crystal	symmetry	case	measured	method	remark	result
ZrPbTl2S4	No. 15	-	-	r2SCAN+rVV10	-	net magnetic moment 0.0 μB per atom
SnAuKS4	No. 2	-	-	r2SCAN+rVV10	-	formation energy -0.5 eV per atom
B1 lithium chloride	-	-	-	DFT (PBEsol)	-	highest zone-centre vibration of the computed cell 241.3 cm⁻¹
Ti2WTa	No. 216	-	-	SevenNet-l3i5 (machine-learned potential)	without LO-TO splitting	highest zone-center phonon frequency 217 cm⁻¹
CoTe2	C2/m	-	CoTe2 (marcasite, Pnnm): density = 8 g/cm³ (from X-ray cell), cohesive energy = 3.1 eV per atom (atomization enthalpy at 298 K, emf cell)	r2SCAN+rVV10	-	density 8.03 g/cm³; energy above competing phases 16 meV/atom; cohesive energy 3.51 eV/atom; states at Fermi level 0.32 per eV per atom
gold diantimonide (001) surface	No. 205	13.6 Å film	-	DFT (PBEsol)	doubtful: it includes the strain energy of another functional's geometry	surface energy 0.6 J/m²
rubidium lead trifluoride	No. 161	-	-	r2SCAN+rVV10	-	volume 20 Å³ per atom
InCo2Sc	No. 225	-	-	DFT (PBE)	-	density 7.71 g/cm³; energy above competing phases 54 meV/atom; cohesive energy 4.35 eV/atom; states at Fermi level 0.26 per eV per atom
L12 ScPd3	Pm-3m	-	-	DFT (PBEsol)	-	elastic constant C44 96.68 GPa; Poisson's ratio (Hill average) 0.315; longitudinal speed of sound in a polycrystal 5.174 km/s; transverse speed of sound in a polycrystal 2.690 km/s; elastic Debye temperature 360.8 K
Hf6CoIn	P4mm	-	-	r2SCAN meta-GGA	-	density 12.51 g/cm³; energy above competing phases 38 meV/atom; cohesive energy 5.82 eV/atom; states at Fermi level 0.78 per eV per atom
chalcopyrite lithium selenogallate	-	-	band gap = 3.3 eV (powder, diffuse reflectance)	r2SCAN meta-GGA	-	calculated band gap 2.7 eV
monoclinic sodium metathioantimonite	No. 15	-	NaSbS2 (alloy, Fm-3m): smallest direct gap = 2.0 eV (film, optical absorption)	HSE06 hybrid DFT	-	calculated least direct gap 1.43 eV
AlBeLiO3	No. 186	-	-	r2SCAN meta-GGA	-	density 3.29 g/cm³; energy above competing phases 26 meV/atom; cohesive energy 5.86 eV/atom
rock-salt vanadium mononitride	No. 225	double counting: fixed, kelvin: 600	-	PBEsol+DMFT at 600 K with a fixed double counting	-	magnetic ions' share of the states at the poorer edge of the gap by DMFT, taken as 0 if there is no gap or a wide band sets it 0.0 %
TmLiS2	No. 166	-	-	DFT (PBE)	4f moments left out	net magnetic moment 0.0 μB per atom
α-cristobalite silicon dioxide	No. 92	at 1.5 GPa	SiO2 (P41212) at ambient pressure: bulk modulus = 16.4 GPa (single crystal, Brillouin scattering)	DFT (PBEsol)	-	bulk modulus 18 GPa